Computed values

| formula | space group | system | theory | remark | result | measured |
|---|---|---|---|---|---|---|
| CaFe2O4-type BaDy$_{2}$S$_{4}$ | - | (001) face, terminated by S over BaS, from the bulk band edges | r²SCAN+rVV10 | 4f levels left out | surface electron affinity 3.8 eV | - |
| trigonal SiO$_{2}$(10-10) covered by SrTa$_{2}$O$_{6}$(100) | - | - | r²SCAN+rVV10 | - | shortest distance across 1.62 Å | - |
| NaAlSiO$_{4}$ | No. 82 | cell parameters taken from AgAlSiO$_{4}$ | HSE06+BSE | - | binding energy of the lowest direct exciton 1.266 eV; refractive index at 589 nm with excitons 1.571 | unstrained NaAlSiO4 (nepheline, P63): refractive index 1.537 (at 589 nm) |
| ordered Mg$_{0.2}$Zn$_{0.8}$O | No. 156 | wavelength: 443, thickness: 2000, diameter: 50, bias: 3, gap: HSE06, bands: semilocal | a photodiode's simulation (drift-diffusion, with HSE06's gap and AMSET on r²SCAN's bands) | - | photodiode bandwidth 7.41 GHz; quantum efficiency at 443 nm 100 %; bandwidth-efficiency product 7.39 GHz; saturation current density 458.6 A/cm² | - |
| Cu$_{2}$InAlSe$_{4}$ | No. 121 | nitrogen-for-selenium substitution, at the defect's most favorable μ limit | r²SCAN with HSE06 band edges | - | formation energy with Fermi level at valence band top (charge 0) 3.12 eV; formation energy with Fermi level at valence band top (charge -1) 3.19 eV | - |
| BaZnIn | P-6m2 | - | r2SCAN | - | plasma frequency 3.41 eV; rms Fermi velocity 5.77 ×10⁵ m/s; resistivity times mean free path 26.4 ×10⁻¹⁶ Ω m²; lowest plasma frequency 2.56 eV; highest plasma frequency 4.66 eV; resistivity times mean free path along best axis 13.3 ×10⁻¹⁶ Ω m² | - |
| Ba$_{4}$Sb$_{2}$O | No. 11 | - | r²SCAN+rVV10 | - | bulk modulus 24 GPa | - |
| V$_{2}$O$_{5}$(001)/SrSiO$_{3}$(10-1) interface | - | - | r²SCAN+rVV10 with HSE06 band edges | - | valence offset (film less substrate) -1.26 eV; conduction offset (film less substrate) -4.89 eV | - |
| N | No. 2 | - | HSE06+D3(BJ) | - | calculated band gap 8.9 eV | N2 (Pa-3): optical gap 8.5 eV (film, 6 K, VUV absorption) |
| Sc$_{4}$CoNi$_{2}$Zn | No. 166 | - | r2SCAN | - | volume 16 Å³/atom | - |
| Zr$_{2}$HgAl | No. 65 | - | PET-OMat-S (machine-learned potential) | without LO-TO splitting | highest zone-center phonon 255 cm-1 | - |
| HfTiSnS6 | - | neutral Ti-on-Hf antisite in a sheet, 36-atom cell | HISS+SOC | - | calculated widest gap near the Fermi level 1.692 eV; calculated gap between filled and empty levels 1.692 eV | - |
| Ta$_{2}$Nb$_{4}$C$_{3}$P$_{3}$ | No. 15 | - | r2SCAN | - | states at the Fermi level per eV per atom of its element (Ta 5d) 0.40; states at the Fermi level per eV per atom of its element (Nb 4d) 0.54; states at the Fermi level per eV per atom of its element (C 2p) 0.084; states at the Fermi level per eV per atom of its element (P 3p) 0.13 | - |
| Mg2Pt | I4/mcm | - | r2SCAN | - | calculated band gap 0.0 eV | - |
| åkermanite-type Ba$_{2}$CoGe$_{2}$O$_{7}$ | - | (110) face, terminated by GeO over 2 O, from the bulk band edges | HSE06 | - | surface electron affinity 2.4 eV | - |
| C15 YPt$_{2}$ | - | - | r2SCAN | - | reflectance (450 nm) 62 %; reflectance (550 nm) 64 %; reflectance (633 nm) 59 %; reflectance (650 nm) 57 % | - |
| Hf3Si2 on Si(111), with segregated P | - | - | r²SCAN with HSE06 band edges | this method failed its lab check | electron barrier 0.31 eV; hole barrier 0.81 eV | - |
| Zn2Mo3O8 | P63mc | holes | r²SCAN+U + SOC | The holes are so heavy that they may hop rather than move in bands, which the calculation assumes | Seebeck coefficient at 900 K (doping 1e+18 per cm³) 872 μV/K; Seebeck coefficient at 900 K (doping 1e+19 per cm³) 674 μV/K; Seebeck coefficient at 900 K (doping 1e+20 per cm³) 476 μV/K; Seebeck coefficient at 900 K (doping 1e+21 per cm³) 277 μV/K | - |
| Ag$_{3}$NbI$_{2}$F$_{6}$ | No. 12 | - | r2SCAN | - | nearest neighbours (Nb–F) 1.91 Å; nearest neighbours (Ag–I) 2.70 Å | - |
| MnFe$_{5}$Al$_{4}$ | No. 25 | - | r2SCAN | - | mean Bader charge (Mn) 0.13 e; mean Bader charge (Fe) -0.77 e; mean Bader charge (Al) 0.93 e | - |
| La$_{4}$N$_{2}$Te$_{2}$Se | No. 12 | - | r²SCAN+rVV10 and r²SCAN | - | hole Frohlich coupling 1.52; hole polaron binding 50 meV; hole polaron mass 0.86 m_e; mean longitudinal polar phonon 32 meV | - |
| Cs2K2CdSb2 | R-3m | - | r²SCAN+rVV10 | - | calculated band gap 1.0 eV | - |
| Cmc21 Ca3Ti2O7(100) on Fm-3m Li2Te(111) | - | - | r²SCAN+rVV10 with HSE06 band edges | - | valence offset (film less substrate) -2.01 eV; conduction offset (film less substrate) -0.900 eV | - |
| C$_{9}$H$_{10}$ClNO | No. 2 | - | r²SCAN+rVV10 | - | shear modulus 4.6 GPa; Young's modulus 12.2 GPa; Poisson ratio 0.32; density 1.48 g/cm³; hydrostatic bulk modulus 10.9 GPa; universal anisotropy index 8.7 | - |